As measured, Th2Ni17 (P63/mmc) has a volume of 13.00 Å³/atom (diffraction). We ran DFT-r2SCAN on Th2Ni17 in R-3m and found that its cell volume per atom is 13 A^3/atom.

We ran r2SCAN+rVV10 on Bi2OS2 in P4/nmm and found that its cell volume per atom is 22 A^3/atom.

Experimentally, CdCO3 (R-3c) at ambient pressure has a volume of 11.39 Å³/atom (diffraction). We ran DFT-PBEsol on otavite (CdCO3) in R-3c (at 6 GPa) and found that its cell volume per atom is 11 A^3/atom.

We ran DFT-PBEsol on ZrTaC2 in P4/mmm and found that its cell volume per atom is 12 A^3/atom.